First-principles data

Zn$_{2}$CdO$_{3}$ (space group P31m) by SOGGA -> volume per atom 13.1 Å³/atom
ZnCdSe$_{2}$ (space group Pmn2$_{1}$), Cd self-interstitial, under the most favorable growth conditions for the defect by r2SCAN+rVV10 with HSE06 band edges (remark: further charges may be stable) -> formation energy in the +2 charge state with the Fermi level at the valence band maximum -0.56 eV, formation energy in the +1 charge state with the Fermi level at the valence band maximum 0.78 eV, formation energy in the 0 charge state with the Fermi level at the valence band maximum 2.37 eV
cubic perovskite PdEuH$_{3}$, (100)-oriented surface, top layer half a plane of PdH$_{2}$, then EuH by r2SCAN -> surface relaxation Δz of the outer Pd atoms (relative to the slab center, outward positive) -0.30 angstrom, surface relaxation Δz of the outer H atoms (relative to the slab center, outward positive) -0.21 angstrom
MgRu2Zn (space group P4mm), 99Ru Mössbauer spectrum by r2SCAN -> site-averaged isomer shift δ$_{IS}$ (rel. to Ru metal) -0.17 mm/s
VTmO$_{3}$ (space group Pnma) by r2SCAN+U -> specific heat capacity at constant volume c$_{V}$ (T = 298 K) 0.359 kJ/(kg K)
MgB2O4 (space group C2/c) by r2SCAN+rVV10 -> crystallographic density D$_{x}$ 3.36 g cm⁻³, formation energy ΔE$_{cp}$ relative to the most competing phases 17 meV per atom, cohesive energy 6.47 eV atom⁻¹
SnS$_{2}$O$_{6}$F$_{2}$ (space group P2$_{1}$/c) by HSE06 -> calculated band gap 5.62 eV
TaY$_{2}$C$_{2}$ (space group C2/c) by r2SCAN -> C46 3.4 GPa
Sb(0001) on top of MgO(100) by r2SCAN+rVV10 -> shortest interfacial contact distance 3.41 angstrom, interface dipole barrier 0.241 eV
L12-ordered Pt$_{3}$Co, ↑↑↓↓ spin order by LDA -> net magnetic moment μ 0.00 μ_B/atom; vs experiment: Co0.25Pt0.75 (Pm-3m): saturation moment per atom = 0.7 μB
Sn$_{2}$Dy$_{2}$O$_{7}$ (space group Fd$\bar{3}$m) by r2SCAN shifted to the HSE06 gap -> energy at which direct absorption first reaches 10 per micrometre 5.75 eV, optical absorption coefficient for vertical transitions at a wavelength of 589 nm 0.00 per μm, theoretical maximum power conversion efficiency of a 0.5 μm thick solar cell from direct absorption 0.0 %
MgCd4Se5 (space group R3m) by r2SCAN+SOC -> Seebeck coefficient at zero doping and 900 K with 1/τ(E) ∝ DOS(E) -680 μV K⁻¹
Ga$_{2}$YCa (space group Amm2) by r2SCAN (remark: metallic, and in good metals electrons carry most of the heat) -> K/G 1.42, longitudinal wave speed c$_{L}$ 4.90 km/s, speed of sound (transverse waves) 2.96 km/s, Debye velocity 3.27 km/s, Debye temp. 333 K, minimum lattice thermal conductivity κ$_{min}$ 0.71 W m-1 K-1
SnCdRb$_{2}$S$_{4}$ (space group I$\bar{4}$2m), gap: own, wavelength: 589, thickness: 500 by r2SCAN with independent particles and HSEsol's gap, at long wavelengths -> long-wavelength refractive index (IPA) 2.15, static birefringence Δn (IPA) 0.173
Ti$_{4}$NO (space group I4$_{1}$md) by PBEsol -> density of states N(E) averaged over approximately E$_{F}$ ± 0.4 eV 0.547 states/eV per atom
BiBO$_{3}$ (space group P2$_{1}$/c), mobile electrons by HSE06+SOC -> thermopower at 900 K for a doping level of 1e+18 cm⁻³ -817 μV K⁻¹, thermopower at 900 K for a doping level of 1e+19 cm⁻³ -618 μV K⁻¹, thermopower at 900 K for a doping level of 1e+20 cm⁻³ -420 μV K⁻¹, thermopower at 900 K for a doping level of 1e+21 cm⁻³ -219 μV K⁻¹
Al$_{4}$Pt$_{3}$Sr$_{2}$Ge (space group P$\bar{4}$m2) by r2SCAN -> density of states at the Fermi energy including spin-orbit interaction 0.43 per eV per atom
chalcopyrite AlInAs$_{2}$ by r2SCAN+rVV10 -> mass-specific heat capacity at 300 K 0.314 kJ/(kg K)
CuPtMg$_{4}$ (space group I422) by r2SCAN -> modulus of rigidity 30.9 GPa, Young's modulus E 81.2 GPa, Poisson coefficient 0.31, crystallographic density D$_{x}$ 5.42 g cm⁻³, bulk modulus of elasticity 73.0 GPa, universal anisotropic index 1.2
Ni$_{3}$Cu$_{3}$Mo$_{4}$ (space group P3m1) by PBEsol -> crystallographic density D$_{x}$ 9.593 g cm⁻³, avg. NN distance r$_{NN}$ 2.532 angstrom, cell parameter a 2.652 angstrom, cell length c 21.32 angstrom, avg. NN distance at the Cu site (12 neighbors) 2.606 angstrom
NbC(100)/Zn$_{3}$P$_{2}$(001) contact by r2SCAN+rVV10 with HSE06 band edges (remark: this method failed a lab check: a barrier's change between two metals on one substrate) -> electron Schottky barrier 1.07 eV, hole Schottky barrier 0.11 eV
MoNb$_{7}$Li$_{24}$O$_{32}$ (space group Cm) by HSE06 -> calculated band gap 2.10 eV
amorphous Al0.8Nb0.2O1.7 on GaN by r2SCAN with hybrid band edges (remark: a learned potential made the glass; this method failed a lab check: barrier for electrons) -> conduction band lineup (insulator measured from the semiconductor) 2.11 eV
Hf$_{x}$Zr$_{1-x}$S$_{3}$ (x = 0.733) (space group P2$_{1}$/m), disordered solid solution by r2SCAN+rVV10 -> volume per atom 20.6 Å³/atom
WRb$_{2}$CsO$_{3}$F$_{3}$ (space group R3) by r2SCAN -> ΔH$_{f}$ -2.76 eV atom⁻¹
SnTaS$_{4}$ (space group C2/m), ultrathin sheet, 1-layer by r2SCAN+D3(BJ) (remark: doubtful: it includes the strain energy of another functional's geometry) -> ΔH$_{f}$ -0.76 eV atom⁻¹
CaLa2Pt9 (space group R-3m) by r2SCAN (remark: metallic, and in good metals electrons carry most of the heat) -> K/G 3.19, longitudinal wave speed c$_{L}$ 3.96 km/s, speed of sound (transverse waves) 1.86 km/s, Debye velocity 2.10 km/s, Debye temp. 233 K, minimum lattice thermal conductivity κ$_{min}$ 0.60 W m-1 K-1
OsRb$_{2}$Br$_{2}$Cl$_{4}$ (space group Fmmm) by HSE06 -> calculated band gap 1.44 eV
NiAu4Cu3 (space group Pmmm) by r2SCAN -> density of states N(E) averaged over approximately E$_{F}$ ± 0.4 eV 0.451 states/eV per atom
B2 TlBr by HSE06, corrected for spin-orbit coupling -> calculated smallest direct band-gap energy E$_{g}$,dir 2.46 eV; vs experiment: smallest direct gap = 3.05 eV (optical)
BiIn$_{2}$Ni$_{4}$Ti$_{4}$Sb (space group I$\bar{4}$) by PBEsol -> lowest zone-center optical phonon frequency (negative if imaginary) 89.47 cm^-1
Ag₂SrGeSi (space group I4mm) by PET-OMat-S (machine-learned potential) -> lowest zone-center optical phonon frequency (negative if imaginary) 78.91 cm^-1